Crystal; Symmetry; Case; Theory; Remark; Result; measured
C₆H₈ClN₃O₅; #2; -; HSE06; -; "calculated Eg (direct) 4.27 eV; calculated electronic band gap Eg with SOC included 4.17 eV"; -
β-silicon nitride; -; P_Si defect; r²SCAN with HSE06 band edges; -; "E(+/−) - E_VBM 4.04 eV; E_CBM - E(+/−) 1.72 eV; E(−/3−) - E_VBM 5.03 eV; E_CBM - E(−/3−) 0.74 eV"; -
Ta₃Tl; #123; at p = 1.5 GPa; vdW-DF3-opt1; -; min. optical phonon freq. at Γ (imag. as negative) 107.2 cm-1; -
CrSb(PO₄)₂(001) slab; #11; O-terminated, with P beneath, from the bulk band edges; HSE06; -; surface ionization potential 10.61 eV; -
TaNb₂Mo; #123; -; r²SCAN; -; volume 17.3 Å³/atom; -
MnTaWO₆; #102; -; r²SCAN+U; -; "modulus of the Mn atomic spin moment with SO coupling 4.13 μ_B; modulus of the W atomic spin moment with SO coupling 0.45 μ_B"; -
Sr₂AgCuS₄; #12; -; WC; doubtful: it includes the strain energy of another functional's geometry; formation energy from the elements -1.05 eV atom⁻¹; -
Si2N2O; Cmc21; C on N's site next to C on N's site; HSE06; -; "association energy for C_N⁺ + C_N⁺ -> (C_N–C_N)²⁺ (positive = bound) 0.94 eV; association energy for C_N⁰ + C_N⁰ -> (C_N–C_N)⁰ (positive = bound) -0.02 eV; association energy for C_N⁻ + C_N⁰ -> (C_N–C_N)⁻ (positive = bound) 0.18 eV; association energy for C_N⁻ + C_N⁻ -> (C_N–C_N)²⁻ (positive = bound) -0.83 eV"; -
PdPtIn₂; #225; -; r²SCAN; -; "wavelength of the dip in R(λ) 610 nm; reflectance R(λ_dip) 39 %"; -
P₂Te₄O₁₃; #14; -; r²SCAN+rVV10; -; volume 13.7 Å³/atom; volume 13.76 Å³/atom (diffraction)
Bi₃O₂SeSCl; #107; -; r²SCAN+rVV10; -; volume 21.5 Å³/atom; -
ordered Ba₀.₅Ca₀.₅Te; #166; holes; r²SCAN with spin–orbit coupling; -; "maximum PF/τ at 300 K 5.1 ×10¹⁰ W/(m K² s); maximum PF/τ at 600 K 15 ×10¹⁰ W/(m K² s); maximum PF/τ at 900 K 26 ×10¹⁰ W/(m K² s)"; -
TiCuGaGe; #129; -; r²SCAN; -; "electric field gradient Vzz at Ti -0.18 ×10²¹ V/m²; electric field gradient asymmetry η at the titanium nucleus 0.00; unsigned quadrupole coupling constant (QCC) of Ti 1.06 MHz; max. NQR freq. (Ti) 0.227 MHz; electric field gradient Vzz at Cu 0.29 ×10²¹ V/m²; electric field gradient asymmetry η at the copper nucleus 0.00"; -
Fe₂Co₂Al; #166; -; r²SCAN; -; "electric field gradient Vzz at Al 0.50 ×10²¹ V/m²; electric field gradient asymmetry η at the aluminum nucleus 0.00; unsigned quadrupole coupling constant (QCC) of Al 1.76 MHz; max. NQR freq. (Al) 0.529 MHz"; -
Co₅Ga₂As; #55; -; r²SCAN; -; "electric field gradient Vzz at Ga 4.67 ×10²¹ V/m²; electric field gradient asymmetry η at the gallium nucleus 0.10; unsigned quadrupole coupling constant (QCC) of Ga 19.3 MHz; max. NQR freq. (Ga) 9.66 MHz; electric field gradient Vzz at As 10.4 ×10²¹ V/m²; electric field gradient asymmetry η at the arsenic nucleus 0.46"; -
Ta₁₄NbMo; #65; -; r²SCAN; -; "Ta 5d PDOS at EF (states/eV/Ta atom) 0.97; Nb 4d PDOS at EF (states/eV/Nb atom) 1.08; Mo 4d PDOS at EF (states/eV/Mo atom) 0.65"; -
MgZr₂NbO₃N₃(101̄4) slab; #146; -; r²SCAN; -; surface energy 1.52 J m-2; -
CdIn₂GeAs₄; #121; negative charge carriers (e⁻); HSE06 with spin–orbit coupling; -; "maximum PF/τ at 300 K 0.69 ×10¹⁰ W/(m K² s); maximum PF/τ at 600 K 1.9 ×10¹⁰ W/(m K² s); maximum PF/τ at 900 K 3.6 ×10¹⁰ W/(m K² s)"; -
TmIn₃(110)/CuInTe₂(110) Schottky contact; -; -; r²SCAN+rVV10 with HSE06 band edges; "this method failed a lab check: a barrier's change between two metals on one substrate; 4f levels left out"; "Schottky barrier height for electrons 0.253 eV; Schottky barrier height for holes 0.578 eV"; -
Na₂TiOS₂; #14; at T = 300 K; r²SCAN; -; "κ_lat (a axis) 1.7 W/mK; lattice thermal conductivity along the b axis 1.7 W/mK; lattice thermal conductivity along [001] 3.5 W/mK"; -
AgZn₂InS₄; #121; Mg_In defect, in the growth regime where the defect forms most readily; r²SCAN with HSE06 band edges; further charges may be stable; E_form (EF at midgap) 0.29 eV; -
UHBr₂; #194; -; HSE06; -; calculated band gap 2.18 eV; -
AgCuHgGeSe4; I-4; +1% biaxial strain in the (100) plane; HSE06; -; calculated smallest valence-to-conduction band gap at the same k-point 0.385 eV; -
film of BaSiO₃(001) on rhombohedral GeTe(112̄0); -; -; r²SCAN+rVV10 with HSE06 band edges; -; "band offset VBM(BaSiO₃) − VBM(GeTe) -3.39 eV; band offset CBM(BaSiO₃) − CBM(GeTe) 2.37 eV"; -